Simulation summary

Cu3Au-type PdCu3 / hybrid DFT (HSE06) / density of states within about 0.2 eV of the Fermi level 0.278 states/eV per atom / mean Fermi velocity 9.321 10⁵ m/s
LaPdGaN in P4/nmm / hybrid DFT (HSE06) / density of states within about 0.2 eV of the Fermi level 0.297 states/eV per atom
hcp Ti, +1.5% biaxial (10-10) strain at constant perpendicular cell length / optB86b-vdW / density of states within about 0.2 eV of the Fermi level 1.191 states/eV per atom / mean Fermi velocity 2.609 10⁵ m/s / Drude plasma energy (mean over directions) 3.778 eV / resistivity times mean free path, ρλ (mean over directions) 11.76 10⁻¹⁶ Ω m² / energy relative to the unstrained cell 6.002 meV/atom / mean in-plane stress, positive in tension 3.776 GPa [observed: unstrained Ti (P63/mmc): plasma energy 2.52 eV (Drude fit by eye to infrared optical constants)]
HfV2TaC4 in Pmm2 / DFT (PBEsol) / density of states within about 0.2 eV of the Fermi level 0.412 states/eV per atom / shear modulus (Hill average) 201.1 GPa / Young's modulus (Hill average) 492.7 GPa / Poisson's ratio (Hill average) 0.225 / longitudinal speed of sound in a polycrystal 7.397 km/s / transverse speed of sound in a polycrystal 4.406 km/s
Hf2Sn in P6_3/mmc / hybrid DFT (HSE06) / density of states within about 0.2 eV of the Fermi level 0.313 states/eV per atom / shear modulus (Hill average) 63.05 GPa / Young's modulus (Hill average) 160.9 GPa / elastic constant C11 214.2 GPa / elastic constant C12 97.98 GPa / elastic constant C13 49.96 GPa
SrMgAu2Ga2 in P-3m1 / DFT (r2SCAN) / density of states within about 0.2 eV of the Fermi level 0.320 states/eV per atom
ZrTiSi in I4/mmm, +2.4% equibiaxial strain in (001) / v2-sregTM / density of states within about 0.2 eV of the Fermi level 1.090 states/eV per atom
Ta3Ti3N4 in P4mm / v2-sregTM / density of states within about 0.2 eV of the Fermi level 0.481 states/eV per atom
MoNi2Cu in P4/mmm / MS-B86bl / density of states within about 0.2 eV of the Fermi level 0.710 states/eV per atom
YFe2GeP in I4mm, (100) surface plane, 3.9 Å slab / hybrid DFT (HSE06) / density of states within about 0.2 eV of the Fermi level 0.294 states/eV per atom / spin polarisation near the Fermi level -43.30 % / largest spin moment on one atom 2.693 μB
YPd6Zn in P4/mmm / r2SCAN-L / density of states within about 0.2 eV of the Fermi level 0.912 states/eV per atom
Al5Se8, slab cut parallel to the (001) plane, t ≈ 10 Å, outermost Se atoms replaced with Te / DFT (r2SCAN) (remark: doubtful) / density of states within about 0.2 eV of the Fermi level 0.230 states/eV per atom
MgCo4Ga3 in P4/mmm / DFT (r2SCAN) / density of states within about 0.2 eV of the Fermi level 0.286 states/eV per atom
Pt4In, slab cut parallel to the (100) plane, ~9 Å slab cut parallel to the {310} planes of the cubic parent structure / PBEsol+SOC / density of states within about 0.2 eV of the Fermi level 0.910 states/eV per atom
HfTiAu2 in P4mm, -2.25% equibiaxial strain in (001) / hybrid DFT (HSE06) / density of states within about 0.2 eV of the Fermi level 0.380 states/eV per atom / mean Fermi velocity 5.774 10⁵ m/s / energy relative to the unstrained cell 12.19 meV/atom / mean in-plane stress, positive in tension -4.679 GPa
Ta2Nb2SiC2 in R3m / vdW-DF2 / density of states within about 0.2 eV of the Fermi level 0.613 states/eV per atom